DFT results

Task: estimate the DD-r2SCANH result for Ca3WO6 (P21/c) (+0.75% shear strain between [100] and [010]).
Answer: computed band gap 5.71 eV
In experiments on unstrained Ca3WO6 (P21/c), the band gap is 3.6 eV (powder, diffuse reflectance).

Q: What does GW (G₀W₀@r2SCAN) give for Ag<sub>3</sub>Fe(AsO<sub>4</sub>)<sub>2</sub> (C2/m, #12)?
A: The computed band gap is 2.87 eV.

Task: estimate the DFT-HSE06 result for RbInP<sub>2</sub>O<sub>7</sub> (P2<sub>1</sub>/c, #14).
Answer: computed band gap 6.01 eV

Q: What does GW (G₀W₀@HSE06) give for LiPrS<sub>2</sub> (R-3m, #166) (remark: 4f levels left out)?
A: The computed band gap is 3.46 eV.

Q: What does r2SCAN+rVV10 give for C<sub>14</sub>H<sub>15</sub>N<sub>5</sub>S (P-1, #2)?
A: The computed band gap is 1.63 eV.

Task: estimate the DFT-r2SCAN result for V3Fe4Ga (R-3m).
Answer: computed band gap 0.00 eV

Task: estimate the r2SCAN+rVV10 result for Ba<sub>5</sub>V<sub>5</sub>O<sub>14</sub> (Cm, #8).
Answer: computed band gap 0.25 eV

Q: What does DFT-r2SCAN give for TaPd<sub>8</sub>Zn<sub>2</sub> (C2/m, #12)?
A: The computed band gap is 0.00 eV.

Q: What does DFT-r2SCAN give for eta-Ti<sub>4</sub>Ni<sub>2</sub>O?
A: The computed band gap is 0.00 eV.

Q: What does DFT-r2SCAN give for AgCdAlTe<sub>3</sub> (Cm, #8)?
A: The computed band gap is 0.90 eV.

Q: What does DFT-r2SCAN give for Y3Ga2Sn2 (Immm)?
A: The computed band gap is 0.00 eV.

Q: What does DFT-HSE06 give for α-GeTe (R3m) (+2% uniaxial strain along [11-20])?
A: The computed band gap is 0.64 eV.
Experiment gives unstrained GeTe (R3m) an optical gap of 0.8 eV (crystalline, approximate absorption edge, probably Burstein-shifted above the true gap).

Task: estimate the DFT-HSE06 result for CaPd<sub>2</sub>AsP (I4/mmm, #139).
Answer: computed band gap 0.00 eV

Task: estimate the DFT-HSE06 result for Sc<sub>11</sub>Ga<sub>20</sub>WO<sub>48</sub> (F222, #22).
Answer: computed band gap 1.18 eV

Q: What does HSE03 give for Ba<sub>2</sub>Sr<sub>2</sub>Hg<sub>3</sub>Ga (Pmm2, #25) (1:1 superlattice)?
A: The computed band gap is 0.00 eV.

Q: What does DFT-r2SCAN give for HfZn<sub>3</sub>Ga<sub>3</sub> (R-3m, #166) ((0001) plane strained biaxially by -1.5%)?
A: The computed band gap is 0.00 eV.

Q: What does DFT-HSE06 give for SrZnPF (P4/nmm, #129)?
A: The computed band gap is 1.71 eV.

Task: estimate the DFT-HSE06 result for Cs3HIF (No. 11).
Answer: computed band gap 4.11 eV

Task: estimate the DFT-HSE06 result for RbLiAmO<sub>3</sub> (Cmcm, #63).
Answer: computed band gap 1.31 eV

Task: estimate the DFT-HSE06 result for YAgAu2 (P4/mmm).
Answer: computed band gap 0.00 eV

Q: What does DFT-r2SCAN give for CaHf<sub>15</sub>O<sub>31</sub> (P1, #1)?
A: The computed band gap is 3.94 eV.

Q: What does DFT-HSE06 give for 2H-barium nickel trioxide (P63/mmc, no. 194) (+1% biaxial strain parallel to (11-20))?
A: The computed band gap is 3.21 eV.

Task: estimate the HSEsol result for La<sub>2</sub>PbSnO<sub>6</sub> (R-3, #148).
Answer: computed band gap 3.30 eV

Task: estimate the DFT-PBEsol result for ordered CdSe<sub>0.5</sub>Te<sub>0.5</sub> (R3m, #160) (under uniaxial strain of +1% in the [0001] direction) (remark: doubtful: the gap is so narrow that the bands may be crossed or inverted).
Answer: computed band gap 0.07 eV

Q: What does DFT-HSE06 give for AgBi5Nb4O18 (Cm)?
A: The computed band gap is 3.61 eV.

Q: What does DFT-HSE06 give for SnO (I4/m, #87) ((100) plane strained biaxially by +2.4%)?
A: The computed band gap is 1.73 eV.
When unstrained SnO (P4/nmm) is measured, the band gap is 0.7 eV.

Q: What does DFT-HSE06 give for Ag(AsF6)F (Pnma)?
A: The computed band gap is 2.93 eV.

Q: What does DFT-r2SCAN give for NiCuP (P4/nmm, #129)?
A: The computed band gap is 0.00 eV.

Q: What does r2SCAN+rVV10 give for Ge<sub>3</sub>Se<sub>4</sub> (P-1, #2)?
A: The computed band gap is 1.03 eV.

Task: estimate the DFT-HSE06 result for Na<sub>3</sub>Cd<sub>2</sub>SbO<sub>6</sub> (C2/m, #12).
Answer: computed band gap 3.15 eV

Q: What does DFT-HSE06 give for CaMg<sub>30</sub>TiO<sub>32</sub> (P4/mmm, #123)?
A: The computed band gap is 1.86 eV.

Q: What does DFT-r2SCAN give for Pb<sub>6</sub>SnTe<sub>7</sub> (R-3m, #166)?
A: The computed band gap is 0.90 eV.